Computed values

As measured, SrS (Fm-3m) has a volume of 27.26 Å³/atom (diffraction).
Task: estimate the DFT-PBEsol result for rock-salt SrS in Fm3̄m, No. 225.
Answer: volume 26.7 Å^3/atom

When InN (wurtzite, P63mc) is measured, the bulk modulus is 125 GPa (X-ray diffraction).
Task: estimate the DFT-PBEsol result for InN in F-43m.
Answer: K0 135 GPa

Task: estimate the HSE06 with spin-orbit coupling result for SnCaBa in Pnma, No. 62.
Answer: minimum direct gap minus fundamental gap from HSE06 with spin-orbit coupling 0.05 eV and Eg(HSE06) − Eg(HSE06+SOC) 0.06 eV

Q: What does DFT (r2SCAN) give for MoP₂O₇ in C2, No. 5?
A: The theoretical electronic band gap is 0.43 eV.

Q: What does DFT (r2SCAN) give for Ga3AlSb4 in P-4m2?
A: The VRH shear modulus G is 34.19 GPa, the Hill Young's modulus EH is 84.75 GPa, the elastic stiffness c11 is 105.6 GPa, the elastic stiffness c12 is 19.03 GPa and the elastic stiffness c13 is 38.06 GPa.

Q: What does r2SCAN+rVV10 give for TlOBr in R3̄m, No. 166 (orbitals: Br O Tl)?
A: The theoretical difference between the minimum direct gap and the fundamental band gap of the freestanding monolayer is 0.00 eV, the ionisation energy of a free-standing layer is 7.38 eV, the vacuum level difference across the freestanding monolayer is 0.00 eV, the theoretical bandgap difference ΔEg (isolated layer minus bulk crystal) is 0.48 eV and the 2D magnetization M2D of a freestanding layer is 0 μB per nm².

Q: What does CHGNet 0.3.0+D3(BJ) (machine-learned potential) give for a two-dimensional structure of BiSbTe₃ in P2₁/m, No. 11 (2L)?
A: The cleaving energy is 0.37 J/m^2.

Q: What does the Bethe-Salpeter equation (on r2SCAN's bands) give for InMg₂KCl₆ in P2₁/m, No. 11?
A: The Bethe-Salpeter binding energy Eb of the first singlet exciton is 0.807 eV, the energy of the first bright exciton relative to the lowest singlet exciton is 122 meV, the first bright exciton's total oscillator strength is 2.12 per nm³, the oscillator strength of the first bright exciton along its strongest polarization direction is 6.4 per nm³ and the singlet-triplet splitting of the lowest excitons is 1387.9 meV.

In the lab, Fe2ZnO4 (Fd-3m) shows a density of 5.33 g/cm³ (spinel, X-ray density).
Task: estimate the DFT (r2SCAN) result for spinel Fe₂ZnO₄.
Answer: ρ_calc 5.36 g/cm3, ΔE vs. competing phases 30 meV per atom and energy of cohesion 4.81 eV atom⁻¹

Task: estimate the DFT-PBE result for α-GeTe in R3m, No. 160 (-3% uniaxial deformation along [11̄00]).
Answer: ΔE vs. the undeformed cell 5.888 meV per atom and longitudinal stress in uniaxial tension (+) or compression (−) -1.819 GPa

Q: What does DFT (r2SCAN) give for Hg2Ti4N3 in P-3m1?
A: The volume is 12.8 Å^3/atom.

Task: estimate the DFT (r2SCAN) result for Lu4Ta3Os9 in Pm-3m.
Answer: magnetic moment 0.06 μB/atom

Q: What does HSEsol give for AgBiTe2 in P3221?
A: The magnetic moment is 0.00 μB/atom.

As measured, unstrained In2Ag (CuAl2 type, I4/mcm) has a = 6.883, c = 5.615 Å.
Q: What does DFT-PBEsol give for CuAl2-type In₂Ag (under biaxial strain of +1% in the (001) plane)?
A: The unit-cell edge length a is 6.895 Å, the unit cell dimension c is 5.556 Å, the ρ_calc is 8.486 g/cm3, the average nearest-neighbour interatomic distance is 2.897 Å, the minimum first-shell distance around Ag is 2.778 Å and the d_max from Ag to its first coordination shell is 2.957 Å.

Task: estimate the DFT-PBE result for Y3Pt2Ga9 in Immm (+0.5% biaxial strain in the (100) plane).
Answer: average DOS within approximately ±0.4 eV of the Fermi level 0.336 states/eV per atom, ΔE vs. the undeformed cell 0.391 meV per atom and mean in-plane stress σ∥ (positive = tensile) 0.829 GPa

Q: What does BLYP give for a neutral native arsenic interstitial (Asᵢ) in Zn₄MgCaAs₄ in P1̄, No. 2 (supercell of 30 atoms)?
A: The theoretical occupied-unoccupied gap is 0.000 eV.

Task: estimate the DFT-PBE result for IrLa₂Si₂ in Fdd2, No. 43.
Answer: volume 22.0 Å^3/atom

Q: What does G0W0 from r2SCAN give for CsCl-type CsAu in Pm-3m (start: r²SCAN)?
A: The min. Eg^dir (G0W0, r2SCAN start) is 3.09 eV and the Eg,dir − Eg (G0W0 on r2SCAN) is 0.67 eV.

Task: estimate the EAM (force field) result for Al₃AgCo in P3m1, No. 156.
Answer: volume 16.9 Å^3/atom

Q: What does hybrid DFT (HSE06) give for MoLiF₄ in Cmmm, No. 65?
A: The theoretical electronic band gap is 3.75 eV.

Task: estimate the DFT (r2SCAN) result for Ga₅Zn₅Ba₆Si₂ in P6̄m2, No. 187.
Answer: magnetic moment 0.03 μB/atom

Q: What does hybrid DFT (HSE06) give for AuAgCs₂C₄ in I4/mmm, No. 139?
A: The theoretical smallest direct band-gap energy Eg,dir is 3.18 eV, the ρ_calc is 4.17 g/cm3 and the ΔE vs. competing phases is 363 meV per atom.

In experiments on unstrained MgO (Fm-3m), the volume is 9.35 Å³/atom (300 K, diffraction).
Task: estimate the DFT-PBEsol result for rock-salt MgO (under biaxial strain of -1.2% in the (001) plane).
Answer: volume 9.2 Å^3/atom

Q: What does DFT-PBE give for MgCeLi in P6₃/mmc, No. 194?
A: The theoretical electronic band gap is 0.00 eV.

Task: estimate the PBEsol+DMFT at 600 K result for Tc₄CaNa₃O₁₂ in P4̄2m, No. 111 (double counting: following, kelvin: 600).
Answer: magnetic-ion contribution to the states at the poorer edge of the DMFT gap (0 if there is no gap or a wide band sets it) 0.0 %

Q: What does DFT-PBEsol give for Al₂Mg₂Sr in I4/mmm, No. 139?
A: The formation energy per atom is -0.01 eV atom⁻¹.

Q: What does DFT-PBEsol give for NbAgCuAl in P4mm (remark: without LO-TO splitting)?
A: The highest phonon wavenumber at q = 0 (without LO–TO splitting) is 327 cm^-1.

Measurements on unstrained Mg (P63/mmc) find a resistivity of 3.77 μΩ cm (single crystal, along c, 291 K). Measurements on unstrained Mg (hcp, P63/mmc) find a resistivity of 4.5 μΩ cm (in the basal plane, 293 K) and an electron–phonon coupling constant of 0.29 (tunnelling, proximity tunnel effect).
Q: What does DFT (r2SCAN) give for hcp Mg ((0001) in-plane biaxial strain of +3%, no out-of-plane cell relaxation)?
A: The ab-plane electron-phonon resistivity at 300 K is 4.837 μΩ·cm, the phonon-limited electrical resistivity ρc at 300 K is 4.565 μΩ·cm, the electron-phonon coupling parameter is 0.266 and the electron mean free path at 300 K is 23.70 nm.

Task: estimate the DFT-PBE result for Ti₂NbSr₃O₉ in P4/mmm, No. 123.
Answer: formation energy per atom -3.08 eV atom⁻¹

When SrB2O4 (Pbcn) is measured, the volume is 12.26 Å³/atom (293 K, diffraction).
Task: estimate the DFT (r2SCAN) result for SrB₂O₄ in C2/c, No. 15.
Answer: volume 12.3 Å^3/atom

Task: estimate the PBEsol, harmonic result for CuDy₂RbSe₄ in Cmcm, No. 63.
Answer: copper mean force constant ⟨F⟩ calculated with PBEsol 66 N/m

Task: estimate the hybrid DFT (HSE06) result for CaB₂F₈ in I4/m, No. 87.
Answer: theoretical smallest direct band-gap energy Eg,dir 10.48 eV